Pt2Si3(0001) (P63/mmc)/RbSmS2(10-14) (R-3m) by r2SCAN+rVV10 -> shortest distance across 2.18 Å, interface dipole 1.44 eV
lanthanum copper magnesium selenide (LaCuMgSe3) (space group #11) by r2SCAN shifted to the HSE06 gap -> computed onset above band gap 0.50 eV, onset of direct absorption at 10 per μm 3.12 eV, direct absorption at 589 nm 1.8 per μm, efficiency of an ideal solar cell 0.5 μm thick by direct absorption 18.3 %
lanthanum cobalt silicide (LaCoSi3) (space group #107) by r2SCAN meta-GGA -> permittivity at 633 nm (ε1) 3.6, permittivity at 633 nm (ε2) 25
potassium bismuth niobium oxide (KBi2NbO6) (space group #146) by HSE06 hybrid DFT -> onset of strong absorption (10 per μm) 4.305 eV, reflectance at 589 nm 15.67 %, refractive index at 589 nm 2.311, extinction coefficient at 589 nm 0.000, refractive index at 193 nm 2.417, extinction coefficient at 193 nm 1.579
palladium phosphide (Pd8P) (space group #139) by r2SCAN meta-GGA -> nearest neighbours (Pd–P) 2.63 Å, nearest neighbours (Pd–Pd) 2.66 Å
Cu2NbGe (space group P4/mmm) by r2SCAN meta-GGA -> colour CIELAB (L*) 73, colour CIELAB (a*) 0.00, colour CIELAB (b*) 0.00, colour CIELAB (C*) 1
CrB-type SrSi (space group Cmcm) by r2SCAN meta-GGA -> width of the hyperbolic range of photon energy 0.00 eV, chroma C* 6, lightness L* 69, redness a* -6, yellowness b* 2, least plasma energy over polarisations 1.44 eV
a-Al2O3/crystalline MgTa interface by r2SCAN with HSE06 band edges (remark: a learned potential made the glass; doubtful) -> hole barrier 4.801 eV
Ta4GeP (space group #124) by r2SCAN meta-GGA -> states at the Fermi level 0.53 per eV per atom
tin lead silicide (Sn2PbSi) (space group #187), -3% [0001] uniaxial strain by HSEsol (remark: without LO-TO splitting) -> highest zone-center phonon 440 cm-1
niobium(IV) selenide (NbSe2) (space group #186) by r2SCAN+rVV10 -> states at the Fermi level per eV per atom of its element (Nb 4d) 0.77, states at the Fermi level per eV per atom of its element (Se 4p) 0.10
RhSbS (space group #29), T = 600 K by r2SCAN meta-GGA -> median free path (heat carriers) 62 nm, median speed (heat carriers) 2.9 km/s, median lifetime (heat carriers) 17 ps
pseudolyonsite (copper(II) orthovanadate), neutral vacant copper site (Va_Cu), 2a site (0, 0, 0), Cu-rich conditions by r2SCAN meta-GGA -> unrelaxed formation energy 4.08 eV, change of net moment 3 μB
Bi0.25Sb0.75O2 (space group C2/c), random alloy by r2SCAN meta-GGA -> mixing energy 1.7 meV/atom, interaction parameter 0.027 eV per shared site, density 7.33 g/cm³, volume above Vegard's law 0.3 %
pyrite-type tin(IV) oxide by r2SCAN meta-GGA -> lattice thermal conductivity in its best direction at 300 K by the Boltzmann equation in r2SCAN 19.93 W/(m K)
CsAg2Br2F (space group P21/m) by r2SCAN meta-GGA -> r2SCAN gap without the coupling 1.82 eV
silver bismuth copper fluoride (Ag2BiCuF8) (space group #2) by r2SCAN+U -> field gradient Vzz (Cu) -15.8 ×10²¹ V/m², field gradient's asymmetry (Cu) 0.09, quadrupole coupling size (Cu) 84.1 MHz, highest NQR line (Cu) 42.1 MHz
hcp metallic silver (space group #194), biaxial ε_∥ = +1%, (11-20) plane by PET-OMat-S (machine-learned potential) (remark: without LO-TO splitting) -> highest zone-center phonon 147 cm-1
α-aluminum(III) oxide, substitutional magnesium on the aluminum site (MgAl) by r2SCAN with HSE06 band edges (remark: further charges may be stable) -> zero phonon line (electron capture at charge 0) 6.49 eV, relaxation energy (electron capture at charge 0) 1.40 eV, mean phonon energy (electron capture at charge 0) 76 meV, lower bound on the Huang Rhys factor (electron capture at charge 0) 18.4, classical barrier to nonradiative capture (electron capture at charge 0) 4.62 eV, emission peak if radiative (electron capture at charge 0) 5.09 eV
dilithium oxide (Li2O) (space group #136) by DFT (PBEsol) -> volume 9.4 Å³/atom [experiment: Li2O (Fm-3m): volume 8.22 Å³/atom (diffraction)]
amorphous Zr2Al2O7, Co on Al's site, mean over sites by r2SCAN meta-GGA (remark: the same calculation in HSE06 failed its lab check; a learned potential made the glass) -> transition level above valence band (+1/0) 0.78 eV, transition level above valence band (0/-1) 1.99 eV, transition level above valence band (-1/-2) 3.69 eV
tin vanadium sulfide (SnVS2) (space group #166) by r2SCAN meta-GGA -> unscreened plasma energy of free electrons 3.73 eV, lowest plasmon 19.26 eV, sunlight absorbed by an opaque piece 46 %, mean interband ε2 from 800 to 2500 nm 25
ordered MoS0.5SeTe0.5 (space group #156), biaxial ε_∥ = +2%, (0001) plane by GW (G0W0@HSE06) -> computed smallest direct gap 0.860 eV
intermetallic Ba2MnPt4Ga3 (space group #115) by r2SCAN meta-GGA -> formation energy -0.82 eV/atom
ReTeS (space group #216), temperature: 300 by r2SCAN+rVV10 -> lattice thermal conductivity in its best direction at 300 K by the Boltzmann equation in r2SCAN 13.09 W/(m K), mean lattice thermal conductivity with one isotope of each element at 300 K by the Boltzmann equation in r2SCAN 13.44 W/(m K), share of the heat-carrying phonons' scattering that is by four-phonon collisions at 300 K by the Boltzmann equation in r2SCAN 2.0 %, free path beyond which half of the heat is carried at 300 K by the Boltzmann equation in r2SCAN 120.2 nm, lattice thermal conductivity along a at 300 K by the Boltzmann equation in r2SCAN 13.09 W/(m K), lattice thermal conductivity along b at 300 K by the Boltzmann equation in r2SCAN 13.09 W/(m K)
intermetallic MgCu2Ag (space group #59) by r2SCAN meta-GGA -> formation energy -0.02 eV/atom
Y5Cu4Al (space group P4/mmm) by DFT (PBEsol) -> bulk modulus 76 GPa
intermetallic MgZrNi2 (space group #38) by SevenNet-l3i5 (machine-learned potential) -> lowest optical phonon at the zone centre (negative if imaginary) 124.6 cm⁻¹
intermetallic Y2FeIrAl4 (space group #38) by r2SCAN meta-GGA -> sizes of spin moments (with spin-orbit coupling, Fe) 2.29 μB
americium niobium oxide (Am3NbO6) (space group #14) by r2SCAN meta-GGA -> distance to the next valence band of its spin 0.00 eV
iron aluminum silicide (Fe14AlSi) (space group #123) by r2SCAN meta-GGA -> magnetic moment 2.22 μB/atom
ordered K0.375Na0.625Cl (space group #166) by r2SCAN+rVV10 shifted to the HSE06 gap -> refractive index at long wavelengths 1.58, electronic permittivity 2.49, refractive index at 589 nm 1.59, birefringence at long wavelengths 0.002, birefringence at 589 nm 0.002, Abbe number 49